Calculated properties

formula; space group; case; theory; remark; result; lab value
MnGeS3; P21/c; -; r2SCAN+rVV10; -; bulk elastic modulus 20 GPa; -
hexagonal YHfCu4Al2; P-6m2, #187; -; DFT (PBEsol); -; "lowest ω_opt(Γ) (< 0 if imaginary) 100.3 cm-1; ρph(300 K) in the ab plane 15.88 μΩ·cm; ρph(300 K) along c 64.93 μΩ·cm; EPC constant λ 0.237; electron MFP at 300 K 9.779 nm"; -
sodalite-type Li4Be3(AsO4)3Cl; -; at 600 kelvin; DFT (r2SCAN); -; "third-order force as a percentage of the second-order force for classical thermal displacements 23; Γ_4ph as a percentage of Γ_total for heat-carrying phonons 10; off-diagonal contribution to lattice thermal conductivity in percent 10"; -
interface between NiSi and N-terminated diamond(111); -; -; DFT (r2SCAN); -; interface energy E_int 5.22 J/m^2; -
Tb2Rh3Si5; C2/c; -; DFT (r2SCAN); -; "unscreened free-electron (Drude) plasma energy 2.33 eV; lowest of the three principal unscreened plasma energies 2.18 eV; lowest volume plasmon energy Ep 18.90 eV; absorptance averaged over the solar spectrum in the opaque limit 49 %; light transmittance τv of a 10 nm layer 30 %; energy width ΔE of the hyperbolic window 0.00 eV"; -
orthorhombic K3WF8; Cmc21, #36; -; r2SCAN+U; -; "energy above the convex hull 0.0 meV per atom; calculated density 4.11 g/cm3"; -
BaZnO2; P3121; neutral O vacancy, O-rich; DFT (r2SCAN); -; "formation energy without structural relaxation 5.04 eV; total magnetic moment change ΔM 0.0 Bohr magnetons"; -
L21 Fe2CrAl; -; -; DFT (r2SCAN); -; cell volume per atom 12.1 Å3/atom; -
monoclinic CsBiCuCl6; C2, #5; -; r2SCAN+U+rVV10; -; Cu local moment 0.61 Bohr magnetons; -
tetragonal LaSi2TaO8; I-4, #82; -; HSE06+BSE; doubtful; "binding energy of the lowest zero-momentum exciton 0.693 eV; optical gap (lowest bright exciton) 4.077 eV; RI at 589 nm (incl. excitons) 2.162"; -
Zr2Nb3W; R-3m; -; DFT (r2SCAN); -; bulk elastic modulus 160 GPa; -
reidite (ZrSiO4); I41/a; Si vacancy; r2SCAN with HSE06 band edges; further charges may be stable; "zero-phonon transition energy for electron capture by the q = -1 defect 3.56 eV; lattice reorganization energy λ (e⁻ capture, initial q = -1) 1.27 eV; average phonon energy ⟨ħω⟩ for electron trapping at a defect of charge -1 82 meV; Huang–Rhys factor (lower bound) for electron capture in the -1 charge state 15.4; classical barrier for nonradiative electron capture in the -1 charge state 1.03 eV; luminescence band maximum for radiative capture of an electron by the defect with charge -1 2.29 eV"; -
orthorhombic BaTi2O5 (barium dititanate); Pnma, #62; -; DFT (r2SCAN); -; ΔE(VB1–VB2) 0.00 eV; -
orthorhombic TlPrMo2O8; Pbcn, #60; -; DFT (r2SCAN); -; average electron effective mass 2.00 m₀; -
tetragonal Ba3Lu2O7; I4/mmm, #139; under an applied pressure of 6 GPa; PET-MAD-S 1.6 (machine-learned potential); -; lowest ω_opt(Γ) (< 0 if imaginary) 59.93 cm-1; -
C14H14N8NiO2; P21/c; -; r2SCAN+rVV10; -; "energy above the convex hull 283 meV per atom; cohesion energy 4.90 eV atom⁻¹; calculated density 1.74 g/cm3"; -
tetragonal Cs2CuBrCl6; I4/mmm, #139; -; r2SCAN+rVV10; -; ΔE(VB1–VB2) 0.00 eV; -
Cs3BiO3; P213; -; r2SCAN+rVV10; -; "electric field gradient (EFG) Vzz at bismuth nuclei -47.2 ×10²¹ V/m²; η of the EFG at Bi 0.00; magnitude of CQ(Bi) 481 MHz; highest zero-field quadrupole resonance frequency of the Bi nuclei 80.2 MHz; electric field gradient (EFG) Vzz at oxygen nuclei 8.83 ×10²¹ V/m²; η of the EFG at O 0.14"; -
orthorhombic URhSi; Pnma, #62; -; DFT (r2SCAN); -; "3p orbital population per Si atom (occupied states) 2.5; centre of gravity of the occupied Si 3p states with respect to the Fermi energy -3.33 eV"; -
Sr3Ga2ZrO8; P-3m1; -; DFT (r2SCAN); -; "mn* parallel to the (001) plane 0.48 m₀; me* along c 0.49 m₀"; -
K2Cd3O4; C2/c; -; DFT (r2SCAN); -; "energy above the convex hull 15 meV per atom; cohesion energy 3.07 eV atom⁻¹; calculated density 5.13 g/cm3"; -
rhombohedral BaBe8As6; R-3, #148; -; DFT (r2SCAN); -; cell volume per atom 17.8 Å3/atom; -
hexagonal K2Nb3Se6; P63/mcm, #193; -; DFT (r2SCAN); -; bulk elastic modulus 51 GPa; -
Br; Cmce; -; PET-MAD-S 1.6+D3(BJ) (machine-learned potential); -; cell volume per atom 31.3 Å3/atom; volume = 33.99 Å³/atom (250 K, diffraction)